Simulation summary

cubic Mo (No. 229), under 7.5 GPa pressure | DFT (r2SCAN) | atomic volume: 15 Å3/atom [experiment: Mo (Im-3m) at ambient pressure: volume 15.59 Å³/atom (diffraction)]
trigonal ReLi<sub>5</sub>O<sub>6</sub> (No. 151) | DFT (r2SCAN) | atomic volume: 9 Å3/atom [experiment: volume 8.62 Å³/atom (diffraction)]
rhombohedral ScPb<sub>2</sub>SbO<sub>6</sub> (No. 146) | DFT (r2SCAN) | atomic volume: 13 Å3/atom
rock-salt YS (Fm-3m), +1% uniaxial strain along [110] | DFT (PBEsol) | atomic volume: 20 Å3/atom [experiment: unstrained YS (Fm-3m): volume 20.65 Å³/atom (diffraction)]
orthorhombic Bi<sub>2</sub>RbF<sub>7</sub> (No. 59) | r2SCAN+rVV10 | atomic volume: 15 Å3/atom
monoclinic ZrCuTe<sub>2</sub> (No. 6) | DFT (r2SCAN) | atomic volume: 26 Å3/atom
rocksalt SrSe | DFT (PBE) | atomic volume: 31 Å3/atom [experiment: volume 30.23 Å³/atom (diffraction)]
Cr3Si-type Nb<sub>3</sub>Sb | DFT (PBEsol) | atomic volume: 18 Å3/atom [experiment: volume 18.24 Å³/atom (diffraction)]